Calculated properties

Cd₂Ca₃ [No. 164] (cell parameters taken from Ca₃Ag₂) was studied in WC, where its computed energy band gap equals 0.0 eV.

BaSiP₂ [No. 15] was studied in r²SCAN+rVV10, where its computed energy band gap equals 1.0 eV.

Within HSE, RbBeScSe3 [Cmcm] is found to have a computed energy band gap of 2.5 eV.

Experimentally, Se (P3121) has a band gap of 1.8 eV (0 K). Se [No. 12] was studied in HSE06+D3(BJ), where its computed energy band gap equals 0.0 eV.

TiGe3 [Cmcm] (on the lattice of ScGe3) was studied in optB88-vdW, where its computed energy band gap equals 0.0 eV.

Within HSE, MnZn₃S₄ [No. 121] is found to have a computed energy band gap of 3.3 eV.

Pd6Se [R-3m] (on the lattice of Pd6Te) was studied in SCAN, where its computed energy band gap equals 0.0 eV.

BaCuPuO5 [C2/c] was studied in HSE, where its computed energy band gap equals 1.7 eV.

BaNiZn [Pnma] was studied in r²SCAN, where its computed energy band gap equals 0.0 eV.

As measured, VO2 (C2/m) has a band gap of 0.6 eV (give or take 0.1, in a phase that strain holds, at an unstated temperature, by infrared spectroscopy and ellipsometry, on a twinned crystal). VO₂(B) was studied in r²SCANh, where its computed energy band gap equals 0.4 eV.

Mg₂GeSiP₄ [No. 82] was studied in HSE, where its computed energy band gap equals 2.1 eV.

Within HSE, Ti2MoS4 [C2/m] is found to have a computed energy band gap of 0.6 eV.

The (10-10) surface of CaVGe3 [P63/mmc] (21.3 Å film) was studied in r²SCAN+D3(BJ)-ATM, where its computed energy band gap equals 0.0 eV.

Within HSE, Li2MgNb4Ru4Ge4 [P-42m] is found to have a computed energy band gap of 0.9 eV.

As measured, MgO (Fm-3m) has a band gap of 7.7 eV (direct, optical). periclase (MgO) was studied in HSE, where its computed energy band gap equals 6.5 eV.

Within HSE, ThCuNaSe₃ [No. 63] is found to have a computed energy band gap of 2.3 eV.